{"compound": "BiAg2", "space_group": "Fd-3m, cubic", "method": "r2SCAN meta-GGA", "states at Fermi level with spin-orbit coupling [per eV per atom]": 0.38}
{"compound": "TiSb2", "space_group": "Pnma", "method": "r2SCAN meta-GGA", "resistivity times mean free path along worst axis [×10⁻¹⁶ Ω m²]": 99.3}
{"compound": "HgCdSe2", "space_group": "Cm", "method": "r²SCAN + spin-orbit coupling", "remark": "The undoped crystal's own electrons and holes change the coefficient by 10 μV/K or more up to 10¹⁹ per cm³ at 300 K, up to 10¹⁹ at 600 K and up to 10²⁰ at 900 K, and the second set's often at heavier doping and lower temperature too. Those values, of which some even have their sign reversed, hang on the gap, and on giving electrons and holes the same relaxation time. r2SCAN usually makes a gap too narrow. HSE06 gives these bands a gap of 0.54 eV", "undoped Seebeck coefficient (best conducting, 300 K) [μV/K]": -128, "undoped Seebeck coefficient (best conducting, 600 K) [μV/K]": -95, "undoped Seebeck coefficient (best conducting, 900 K) [μV/K]": -81, "undoped Seebeck coefficient (second, 300 K) [μV/K]": -131, "undoped Seebeck coefficient (second, 600 K) [μV/K]": -98, "undoped Seebeck coefficient (second, 900 K) [μV/K]": -86}
{"compound": "TiNbRu4Al2", "space_group": "P4/mmm", "method": "PET-OMAD-S (machine-learned potential)", "lowest optical phonon at the zone centre (negative if imaginary) [cm⁻¹]": 154.4}
{"compound": "Ag7Ca2", "space_group": "Cmcm, orthorhombic", "method": "r2SCAN meta-GGA", "interband ε2 (0.5 eV)": 132, "interband ε2 (0.75 eV)": 54, "interband ε2 (1 eV)": 35, "interband ε2 (1.25 eV)": 21, "interband ε2 (1.5 eV)": 13, "interband ε2 (2 eV)": 5.6}
{"compound": "Hf3Zr2TiCu6", "space_group": "Cmm2", "system": "on the lattice of Hf3Zr2TiAg6", "method": "HSE06 hybrid DFT", "density of states within about 0.4 eV of the Fermi level [states/eV per atom]": 0.502}
{"compound": "PtY6Se2S3", "space_group": "C2/m, monoclinic", "method": "r2SCAN meta-GGA", "plasma frequency [eV]": 2.82, "rms Fermi velocity [×10⁵ m/s]": 3.90, "resistivity times mean free path [×10⁻¹⁶ Ω m²]": 26.5, "lowest plasma frequency [eV]": 2.17, "highest plasma frequency [eV]": 3.30, "resistivity times mean free path along best axis [×10⁻¹⁶ Ω m²]": 21.4}
{"compound": "Hf2SnBaO6", "space_group": "Fm-3m, cubic", "method": "SevenNet-l3i5 (machine-learned potential)", "shear modulus (Hill average) [GPa]": 88.08, "Young's modulus (Hill average) [GPa]": 223.2, "elastic constant C11 [GPa]": 311.2, "elastic constant C12 [GPa]": 84.14, "elastic constant C44 [GPa]": 74.28, "Poisson's ratio (Hill average)": 0.267}
{"compound": "Pt6Rh2Nb", "space_group": "P42/mnm, tetragonal", "method": "r2SCAN meta-GGA", "interband ε2 (3 eV)": 22, "interband ε2 (5 eV)": 6.5}
{"compound": "Ta2Ca2O7", "space_group": "Cmcm, orthorhombic", "method": "HSE06 hybrid DFT", "electronic permittivity": 3.90, "refractive index": 1.98, "birefringence": 0.054, "reflectance below the gap": 0.108, "electronic polarisability [Å³ per formula unit]": 17.3}
{"compound": "Mo5V6Sb", "space_group": "Immm, orthorhombic", "method": "r2SCAN meta-GGA", "elastic constant (C11) [GPa]": 321, "elastic constant (C12) [GPa]": 153, "elastic constant (C13) [GPa]": 185, "elastic constant (C22) [GPa]": 361, "elastic constant (C23) [GPa]": 152, "elastic constant (C33) [GPa]": 332}
{"compound": "AlGaN2 (0001) covered by YIr", "method": "r2SCAN meta-GGA", "interface energy [J/m²]": 0.99}
{"compound": "RhTe6Cl3", "space_group": "R-3c, rhombohedral", "method": "r²SCAN+rVV10", "hole mass (in the ab plane) [m_e]": 0.56, "hole mass (along c) [m_e]": 0.87}
{"compound": "PdSc2Mg2(110) slab", "space_group": "I4/mmm, tetragonal", "system": "d_slab = 4.6 Å", "method": "DFT (PBEsol)", "remark": "doubtful", "density of states within about 0.2 eV of the Fermi level [states/eV per atom]": 1.112}
{"compound": "C9H3FMn2O6", "space_group": "C2/c, monoclinic", "method": "r²SCAN+rVV10", "computed band gap [eV]": 2.08}
{"compound": "hP12-WB2", "space_group": "P63/mmc, hexagonal", "experiment": "volume = 8.91 Å³/atom (diffraction)", "method": "BLYP", "volume [Å³/atom]": 9.5}
{"compound": "In4NiYb", "space_group": "Cmcm, orthorhombic", "method": "r2SCAN meta-GGA", "interband ε2 (0.5 eV)": 105, "interband ε2 (0.75 eV)": 54, "interband ε2 (1 eV)": 40, "interband ε2 (1.25 eV)": 38, "interband ε2 (1.5 eV)": 32, "interband ε2 (2 eV)": 26}
{"compound": "Ca3CoC3N3", "space_group": "P63/m, hexagonal", "system": "calculated at 300 K", "method": "r2SCAN meta-GGA", "cubic forces at classical thermal displacements percent of harmonic": 17}
{"compound": "GaIrMnV", "space_group": "I-4m2, tetragonal", "method": "r2SCAN meta-GGA", "resistivity times mean free path along worst axis [×10⁻¹⁶ Ω m²]": 15.6, "spin polarisation of current [%]": -29}
{"compound": "Bi4Al3In", "space_group": "P3m1, trigonal", "system": "fixed InAl3Sb4 cell", "method": "HISS", "computed band gap [eV]": 0.63}
{"compound": "RuMgY2", "space_group": "Pnma, orthorhombic", "method": "r2SCAN meta-GGA", "plasma frequency [eV]": 2.23, "rms Fermi velocity [×10⁵ m/s]": 2.96, "resistivity times mean free path [×10⁻¹⁶ Ω m²]": 31.1, "lowest plasma frequency [eV]": 1.99, "highest plasma frequency [eV]": 2.36, "resistivity times mean free path along best axis [×10⁻¹⁶ Ω m²]": 27.5}
{"compound": "P63/mmc BN(0001) on Fm-3m NiO(100)", "method": "r²SCAN+rVV10 with HSE06 band edges", "valence offset (film less substrate) [eV]": -0.95, "conduction offset (film less substrate) [eV]": -0.06}
{"compound": "Lu2Si2O7", "space_group": "C2/m", "system": "interstitial H", "method": "r²SCAN with HSE06 band edges", "transition level above valence band (+1/-1) [eV]": 4.21, "transition level below conduction band (+1/-1) [eV]": 2.33}
{"compound": "RhCoAgF6", "space_group": "P312, trigonal", "method": "r²SCAN+U and HSE06", "largest longitudinal e [C/m²]": 0.06, "largest longitudinal d [pC/N]": 2.0, "largest shear d [pC/N]": 4.6, "size of hydrostatic d [pC/N]": 0.0, "largest longitudinal g [mV m/N]": 40.5, "largest thickness coupling k2 [%]": 0.1}
{"compound": "ZnSc2Y", "space_group": "Immm, orthorhombic", "method": "r2SCAN meta-GGA", "interband ε2 (0.5 eV)": 55, "interband ε2 (0.75 eV)": 38, "interband ε2 (1 eV)": 29, "interband ε2 (1.25 eV)": 22, "interband ε2 (1.5 eV)": 19, "interband ε2 (2 eV)": 16}
{"compound": "Ga3InAu4Ca2", "space_group": "P-4m2, tetragonal", "method": "r2SCAN meta-GGA", "elastic constant (C11) [GPa]": 105, "elastic constant (C12) [GPa]": 53.7, "elastic constant (C13) [GPa]": 78.0, "elastic constant (C33) [GPa]": 119, "elastic constant (C44) [GPa]": 22.5, "elastic constant (C66) [GPa]": 19.6}
{"compound": "CsLaCl4", "space_group": "Pnma", "method": "r²SCAN+rVV10", "band centre from the valence band top (filled shells, Cl 3p) [eV]": -1.37}
{"compound": "orthorhombic AlHoO3", "system": "calculated at 300 K", "method": "r2SCAN meta-GGA", "median free path (heat carriers) [nm]": 92, "median speed (heat carriers) [km/s]": 3.3, "median lifetime (heat carriers) [ps]": 25}
{"compound": "Zn3BeTe4", "space_group": "P-43m", "system": "(110) surface", "method": "HSE06, as a correction to r²SCAN+rVV10", "surface ionisation energy by HSE06 [eV]": 5.64, "surface electron affinity by HSE06 [eV]": 2.86}
{"compound": "Rh2Ni3O6", "space_group": "C2/m, monoclinic", "method": "r²SCAN+U", "bulk modulus [GPa]": 181}
{"compound": "MgP2(100) slab", "space_group": "Pna21, orthorhombic", "method": "r2SCAN meta-GGA", "surface ionization energy [eV]": 4.63}
{"compound": "AgNa2F3", "space_group": "Immm, orthorhombic", "method": "r2SCAN meta-GGA", "lowest optical phonon at the zone centre (negative if imaginary) [cm⁻¹]": 77.68, "mean electronic relative permittivity": 2.395, "long-wavelength refractive index (mean over directions)": 1.548}